HSE06 predicts that NaLiSO4 [I-4] (on the lattice of NaLiSeO4) has a calculated band gap of 6.94 eV.

r²SCAN gives KTeF5 [Pbcm] a calculated band gap of 5.95 eV.

HSE06 gives Co2PbKCl8 [R-3] a calculated band gap of 0.00 eV.

r²SCAN0 predicts that Te2O5 [P21] has a calculated band gap of 4.49 eV.

HSE06 gives Cs2CeTe3O12 [R-3m] a calculated band gap of 3.38 eV.

r²SCAN gives ScPtBiO6 [P4_2nm] a calculated band gap of 0.33 eV.

Measurements on unstrained CaO (Fm-3m) find a band gap of 6.9 eV (direct, optical). PBEsol+D3(BJ) gives rock-salt CaO [Fm-3m] ((111) plane strained biaxially by -3%, remaining dimensions unchanged) a calculated band gap of 3.49 eV.

HSE06 predicts that RuAsTe [P2_1] has a calculated band gap of 1.50 eV.

HSE06 predicts that LaBaLiBr6 [P-31c] has a calculated band gap of 5.58 eV.

Measurements on Sb2O3 (Fd-3m) find an optical gap of 4.0 eV (roughly, for indirect transitions, at an unstated temperature, by optical measurements). DD-r²SCANH with spin-orbit coupling predicts that Sb2O3 [Fd-3m] has a calculated band gap of 4.77 eV.

r²SCAN0 gives MgCd2SeTe2 [Imm2] a calculated band gap of 2.75 eV.

HSE06 gives Cd3NaRb4F12 [Im-3m] a calculated band gap of 0.00 eV.